Manganese
Electron affinity: no stable anion

Neodymium
Electron affinity: 0.097 eV